Simulation summary

DFT-r2SCAN run on Sc2Rh3In2 in R-3m finished: nearest neighbours (Sc–Rh) = 2.69 Å, nearest neighbours (Rh–In) = 2.75 Å
DFT-HSE06 run on InGa7N8 in Cm, interstitial H (remark: further charges may be stable) finished: transition level above valence band (+1/-1) = 2.63 eV, transition level below conduction band (+1/-1) = 0.06 eV
r²SCAN+U run on AlFeF5 in Cmcm finished: density = 3.60 g/cm³, energy above competing phases = 15 meV/atom
PET-OMat-S+D3(BJ) (machine-learned potential) run on P4SO6 in P21/c, 2 GPa finished: lowest optical phonon at the zone centre (negative if imaginary) = 46.94 cm⁻¹
HSE06+SOC run on Cu2BaSe2 in I4/mmm, hole transport finished: Seebeck coefficient at 900 K (doping 1e+18 per cm³) = 671 μV/K, Seebeck coefficient at 900 K (doping 1e+19 per cm³) = 492 μV/K, Seebeck coefficient at 900 K (doping 1e+20 per cm³) = 307 μV/K, Seebeck coefficient at 900 K (doping 1e+21 per cm³) = 170 μV/K
DFT-r2SCAN run on SnCuLa2 in P21/m, tin-119 Mössbauer spectra finished: isomer shift against CaSnO3 or SnO2 (Sn) = 1.85 mm/s, quadrupole splitting (Sn) = -0.30 mm/s, field gradient Vzz (Sn) = 3.62 ×10²¹ V/m², field gradient's asymmetry (Sn) = 0.21
LC-ωPBE run on Cd2Mg2HgZnS6 in Cm (remark: doubtful: it includes the strain energy of another functional's geometry) finished: energy of mixing from Cd2Hg3ZnS6 and Cd2Mg3ZnS6 in the Cm structure = -0.807 meV/atom
BEEF-vdW run on MgFePt2 in P4/mmm finished: magnetic moment = 0.88 μB per atom
DFT-r2SCAN run on Zr2PdPt9 in P4/mmm finished: states at Fermi level with spin-orbit coupling = 0.74 per eV per atom
DFT-r2SCAN run on Nd2Ta2O7Cl2 in C2/m finished: highest phonon frequency = 926 cm-1, highest longitudinal phonon frequency at gamma = 907 cm-1, mean phonon frequency = 315 cm-1, Debye temperature of the mean phonon frequency = 605 K, widest phonon gap = 0 cm-1, zero point energy = 58.6 meV/atom
vdW-DF-C09 run on Bi2PoSe2 in R3m, 2D sheet, 3L finished: cleavage energy = 0.64 J/m²
DFT-r2SCAN run on amorphous Te33.33O66.67, substitutional C on the O site, site-mean value, EF = 0 eV relative to the VBM, reservoirs graphite and molecular O2 (remark: the same calculation in HSE06 failed its lab check; a learned potential made the glass) finished: formation energy (charge +2) = -0.31 eV, formation energy (charge +1) = 1.68 eV, formation energy (charge 0) = 2.99 eV, formation energy (charge -1) = 4.98 eV, formation energy (charge -2) = 6.61 eV
SevenNet-l3i5 (machine-learned potential) run on RuCdF6 in R-3 finished: lowest optical phonon at the zone centre (negative if imaginary) = 82.51 cm⁻¹
DFT-r2SCAN run on Al4GaN5 in R3m, (11-20) face finished: surface ionization energy = 5.62 eV
DFT-r2SCAN run on CaKRbH4 in I4mm finished: distance to the next valence band = 0.12 eV
DFT-HSE06 run on AgCu2PSe4 in Pmn21 finished: computed least direct gap = 1.39 eV
r²SCAN+rVV10 shifted to the HSE06 gap run on LaCsTeS in R3m finished: computed onset above band gap = 0.51 eV, onset of direct absorption at 10 per μm = 3.01 eV, direct absorption at 589 nm = 0.00 per μm, efficiency of an ideal solar cell 0.5 μm thick by direct absorption = 5.8 %
DFT-r2SCAN run on VThO4Cl in C2/m finished: volume = 17.5 Å³ per atom
DFT-r2SCAN run on InAg3Mg2 in P-3m1, (10-10) face, 8.1 Å thick film finished: mean distance to the nearest neighbour = 2.794 Å, distance between the film's outermost nuclei = 6.172 Å, shortest distance between two atoms = 2.767 Å
r²SCAN with HSE06's shift run on amorphous 47.1B2O3–52.9ZnO (mol%) (remark: a learned potential made the glass) finished: refractive index at 633 nm = 1.652
PET-OMat-S (machine-learned potential) run on PdPtCo2Si2 in P4mm finished: formation energy = -0.55 eV per atom
DFT-r2SCAN run on InSiP3 in Pnma, for T = 300 K finished: median free path (heat carriers) = 25 nm, median speed (heat carriers) = 3.0 km/s, median lifetime (heat carriers) = 10 ps
r²SCAN+rVV10 run on Fm-3m NaF(100) on P213 RuSi(110), fit 2 finished: work of separation = 0.455 J/m², shortest distance across = 1.71 Å, interface dipole = -2.14 eV
DFT-r2SCAN run on La6BO6N3 in Cmcm finished: elastic constant (C11) = 234 GPa, elastic constant (C12) = 102 GPa, elastic constant (C13) = 65.5 GPa, elastic constant (C22) = 243 GPa, elastic constant (C23) = 93.2 GPa, elastic constant (C33) = 232 GPa
r²SCAN+SOC run on ZnHg2Te3 in Cc (remark: The undoped crystal's own electrons and holes change the coefficient by 10 μV/K or more up to 10¹⁹ per cm³ at 300 K, up to 10¹⁹ at 600 K and up to 10²⁰ at 900 K, and the second set's often at heavier doping and lower temperature too. Those values, of which some even have their sign reversed, hang on the gap, and on giving electrons and holes the same relaxation time. r2SCAN usually makes a gap too narrow. HSE06 gives these bands a gap of 0.38 eV) finished: undoped Seebeck coefficient (300 K) = -70 μV/K, undoped Seebeck coefficient (600 K) = -67 μV/K, undoped Seebeck coefficient (900 K) = -65 μV/K
DFT-r2SCAN run on PbBaF6 in R-3 finished: volume = 15.0 Å³ per atom; vs expt.: PbBaF6 (R-3m): volume = 15.08 Å³/atom (diffraction)
DFT-PBEsol run on InLaTe in P4/nmm finished: volume = 29.5 Å³ per atom
DFT-r2SCAN run on Sc2Pd in P-62m finished: formation energy = -0.60 eV per atom
r²SCAN+rVV10 run on SnSb2Te4 in P63mc, (21-30) face finished: surface energy = 0.43 J/m²
DFT-r2SCAN run on MgSc2S4 in Fd-3m, (100) surface, ending in half a plane of Mg over 2 S finished: mean surface energy = 0.59 J/m², mean tensile surface stress averaged over directions = 1.6 N/m
DFT-r2SCAN run on Sc3MgAl in Cmcm finished: electrons outside the atoms per formula unit = 0.36
DFT-r2SCAN run on Ba2IrPdGe in P4/nmm finished: plasma frequency = 2.16 eV, rms Fermi velocity = 4.15 ×10⁵ m/s, resistivity times mean free path = 45.2 ×10⁻¹⁶ Ω m², lowest plasma frequency = 1.34 eV, highest plasma frequency = 2.47 eV, resistivity times mean free path along best axis = 34.5 ×10⁻¹⁶ Ω m²